First-principles data

Crystal	Space group	System	observed	Functional	Remark	Result
Al2Mo5	R-3m	-	-	DFT (PBEsol)	-	calculated band gap 0.00 eV
Cu2HfTe2Se	C2/m	Se vacancy (V_Se), in the growth environment that most promotes this defect	-	r²SCAN with HSE06 band edges	further charges may be stable	defect formation energy at mid-gap 2.89 eV
LiNbO3-type MgTiO3	R3c	+2% uniaxial strain along [11-20], other dimensions held	-	r2SCAN meta-GGA	-	⟨d_NN⟩ 1.894 angstrom; shortest Mg–neighbor distance in the first coordination shell 2.059 angstrom; maximum first-shell bond length around magnesium 2.167 angstrom
olivine-type magnesium thioaluminate	-	F-on-S substitution (F_S), Wyckoff position 8d at (0.16, 0.5, 0.24), chemical potential limit that minimizes the defect formation energy	-	r²SCAN with HSE06 band edges	-	energy of formation for net charge +1 with the electron chemical potential at the VBM -1.58 eV; energy of formation for net charge -1 with the electron chemical potential at the VBM 5.72 eV
C2H8CdCl2N4S2	Pmn21	-	-	r²SCAN+rVV10	-	C44 3.6 GPa; C55 7.9 GPa; C66 15.3 GPa
C18H18N4O8S2Zn	P-1	-	-	r²SCAN+rVV10	-	E above hull 196 meV/atom; cohesive energy (E_coh) 4.92 eV per atom; density ρ 1.89 g/cm^3
Pd2AgSn2	P-3m1	-	-	r2SCAN meta-GGA	-	volume 19.7 Å³ per atom
α-cristobalite silicon dioxide	-	-	SiO2 (P42/mnm): optical gap 8.75 eV (single crystal, 290 K, optical absorption threshold)	r2SCAN meta-GGA	-	calculated smallest direct gap 6.34 eV